Calculated properties

## BaCu2SnSe4 in Ama2
HSE06 results
calculated least direct gap: 1.54 eV
calculated band gap with spin-orbit coupling: 1.47 eV
experiment: band gap = 1.8 eV, band gap = 1.72 eV (orthorhombic)

## wurtzite ZnS
LDA results
volume: 18.7 Å³ per atom
experiment: volume = 19.81 Å³/atom (diffraction)

## trigonal HfBBr in P-3m1
r2SCAN+rVV10 results
density: 9.02 g/cm³
cohesive energy: 6.00 eV/atom
states at Fermi level: 0.251 per eV per atom

## orthorhombic Ca5Sb3, non-spin-polarized
r2SCAN+rVV10 results
volume: 30.9 Å³ per atom
experiment: Ca5Sb3 (P63/mcm): volume = 31.02 Å³/atom (diffraction)

## BN in P-6m2, -4.5% biaxial strain in the (0001) plane
LDA results
mean electron mass: 0.73 electron masses

## tetragonal Ca2C in P4/mmm
anisotropic Eliashberg theory in r2SCAN results
superconducting temperature by anisotropic Eliashberg theory in r2SCAN: 0.0 K

## antifluorite Li2S in Fm-3m, under 3 GPa
MS2 results
calculated smallest direct gap: 5.354 eV

## monoclinic Bi2Sc4SeTe8 in Cm
r2SCAN+rVV10 results
hole mass (harmonic mean over directions): 0.458 m_e